At the TASK level, Ca₃NSb (Pm3̄m) (-1.6% [001] uniaxial strain) shows a theoretical energy band gap of 1.3 eV.
According to r2SCAN meta-GGA, Ac₂PtPb (Fm3̄m) has a theoretical energy band gap of 0.0 eV.
According to HSE06 hybrid DFT, ordered MgSe₀.₇₅S₀.₂₅ (R3m) has a theoretical energy band gap of 3.7 eV.
At the HSE06 hybrid DFT level, NaHg₂TaF₈ (P3̄1c) shows a theoretical energy band gap of 5.7 eV.
According to HSE06@PBE, cristobalite-like BPO₄ (under biaxial strain of +1% in the (001) plane) has a theoretical energy band gap of 9.5 eV.
According to HSE06 hybrid DFT, K₃Au₃Bi₂ (R3̄m) has a theoretical energy band gap of 1.2 eV.
According to GW (G0W0 from PBE), SnSi₅ (I4̄m2) has a theoretical energy band gap of 0.8 eV.
As measured, SrZn2Sb2 (P-3m1) has a band gap of 0.27 eV (polycrystal, thermal gap from the Seebeck maximum). At the HSE06 hybrid DFT level, SrZn₂Sb₂ (P3̄m1) shows a theoretical energy band gap of 0.3 eV.
At the HSE06 hybrid DFT level, cubic CdO₂ shows a theoretical energy band gap of 3.2 eV.
According to DFT (PBEsol), WRu2Al (Fm-3m) (on the lattice of NbRu2Al) has a theoretical energy band gap of 0.0 eV.
When Ca2ZnN2 (I4/mmm) is measured, the band gap is 1.6 eV (crystalline Ca2ZnN2, powder). At the HSE06 hybrid DFT level, Ca2ZnN2 (I4/mmm) shows a theoretical energy band gap of 1.6 eV.
According to r²SCAN+rVV10, Ra₂SeBr₂ (Pnma) has a theoretical energy band gap of 2.7 eV.
Experiment gives MgSe (zinc blende, F-43m) a band gap of 4.05 eV (300 K). According to PW91, wurtzite MgSe (P6₃mc) has a theoretical energy band gap of 2.6 eV.
Experimentally, CsGaSe3 (P21/c) has an optical gap of 2.17 eV (at an unstated temperature, by diffuse reflectance, on a powder). At the HSE06 hybrid DFT level, CsGaSe₃ (P2₁/c) shows a theoretical energy band gap of 2.7 eV.
At the HSE06 hybrid DFT level, HeCdV₂O₆ (C2/m) shows a theoretical energy band gap of 4.1 eV.
At the r²SCAN+rVV10 level, ScHCl₂ (Immm) shows a theoretical energy band gap of 2.6 eV.
When SiC (6H, P63mc) is measured, the band gap is 3.0 eV (298 K). At the rSCAN level, rock-salt SiC (Fm-3m) shows a theoretical energy band gap of 0.0 eV.
At the HSE06@PBE level, GeC₅Si₂ (Cm) (+2% [100] uniaxial strain) shows a theoretical energy band gap of 2.0 eV.
According to DD-r²SCANH, CaSO₄ (I4₁/a) has a theoretical energy band gap of 10.5 eV.
In the lab, unstrained CaTe (Fm-3m) shows an optical gap of 4.1 eV. According to r2SCAN meta-GGA, NaCl-type CaTe (under biaxial strain of -1% in the (001) plane) has a theoretical energy band gap of 1.9 eV.
In the lab, unstrained CoAl (Pm-3m) shows a band gap of 0 eV (metallic, no gap). According to DFT-LDA, B2 CoAl (under biaxial strain of +0.75% in the (111) plane) has a theoretical energy band gap of 0.0 eV.
At the HSE06 hybrid DFT level, TiPtSe₂Te₂ (P3̄m1) shows a theoretical energy band gap of 0.0 eV.
According to HSE06 hybrid DFT, SrGaAsO (P6₃mc) has a theoretical energy band gap of 2.1 eV.
At the HSE06 hybrid DFT level, PbNi₃O₆ (C2/m) shows a theoretical energy band gap of 1.5 eV.